Calculated properties

With HSE06 + SOC, we obtain for n-type carriers in strontium aluminum silicide (Sr3Al2Si2) [Immm] a Seebeck coefficient at 600 K (doping 1e+18 per cm³) of -4 μV/K, a Seebeck coefficient at 600 K (doping 1e+19 per cm³) of -4 μV/K, a Seebeck coefficient at 600 K (doping 1e+20 per cm³) of -4 μV/K and a Seebeck coefficient at 600 K (doping 1e+21 per cm³) of -2 μV/K.
Calculations on magnesium boride (Mg2B) [R-3m] with r2SCAN yield an interband ε2 (3 eV) of 4.3 and an interband ε2 (5 eV) of 1.1.
Calculations on strontium gallium bismuth antimonide (Sr2GaBiSb) [Pmmn] with r2SCAN+rVV10 yield a field gradient Vzz (Sr) of 0.82 ×10²¹ V/m², a field gradient's asymmetry (Sr) of 0.43, a quadrupole coupling size (Sr) of 6.02 MHz, a highest NQR line (Sr) of 0.988 MHz, a field gradient Vzz (Ga) of 8.38 ×10²¹ V/m² and a field gradient's asymmetry (Ga) of 0.82.
With HSE06, we obtain for the Te vacancy (V(Te)) in ordered AgAlTe1.5S0.5 [C2] (position 2a, x/a = 0, y/b = 0.7, z/c = 0) a transition level above valence band (+2/0) of 0.64 eV, a transition level below conduction band (+2/0) of 1.52 eV, a transition level above valence band (0/-1) of 1.47 eV, a transition level below conduction band (0/-1) of 0.69 eV, a transition level above valence band (-1/-2) of 1.67 eV and a transition level below conduction band (-1/-2) of 0.49 eV.
Calculations on Fm-3m K2SnCl6(100) on R-3c Al2O3(01-12) with r2SCAN+rVV10 with HSE06 band edges yield a valence offset (film less substrate) of -1.66 eV and a conduction offset (film less substrate) of -6.16 eV.
Calculations on a film of cubic Cu3Au (110) on tetragonal ScVO4 (101) with r2SCAN+rVV10 yield a shortest distance across of 1.97 Å and an interface dipole of 0.888 eV.
Calculations on Ge (100) covered by Au2Ga with r2SCAN with HSE06 band edges (remark: this method failed its lab check) yield an electron barrier of 0.64 eV and a hole barrier of 0.01 eV.
With TPSS, we obtain for 1T-niobium(IV) sulfide [P-3m1] a calculated band gap of 0.0 eV. When NbS2 (P63/mmc) is measured, the band gap is 0 eV (a metal, no gap).
Calculations on GeRaS3 [P21/c] with an estimate of the branch point (r2SCAN+rVV10) yield a height of the branch point above the valence-band top of 1.59 eV.
With r2SCAN + SOC, we obtain for calcium aluminum fluoride (CaAl2F8) [C2/c] a valence spin splitting of 0.00 meV, a valence spin splitting coefficient α of 0.00 eV Å, a conduction spin splitting of 0.00 meV and a conduction spin splitting coefficient α of 0.00 eV Å.
With r2SCAN, we obtain for the La-Cu compound La3Cu2 [R-3] (remark: the magnetic order is undecided) a magnetic moment of 0.1 μB per atom.
With r2SCAN, we obtain for the La-Mg-Pd compound LaMg5Pd2 [Immm] an absorption of a small sphere in water (400 to 700 nm) of 28 μm²/μm³ and an absorption of a small sphere in water (700 to 1350 nm) of 3.4 μm²/μm³.
With r2SCAN, we obtain for ordered Mg0.5Zn0.5O [R-3m] (evaluated at temperature T = 600 K) a median free path (heat carriers) of 4.4 nm, a median speed (heat carriers) of 3.9 km/s and a median lifetime (heat carriers) of 1.2 ps.
With r2SCAN, we obtain for cadmium tin diphosphide chalcopyrite a bulk modulus of 65 GPa.
Calculations on iron nickel silicide (FeNiSi2) [Cm] with r2SCAN + SOC yield an orbital moments (spins along b, Ni) of 0.003 μB.
With r2SCAN+rVV10, we obtain for the Ba-Mg-Ga compound BaMgGa3 [I-4m2] a volume of 23 Å³ per atom.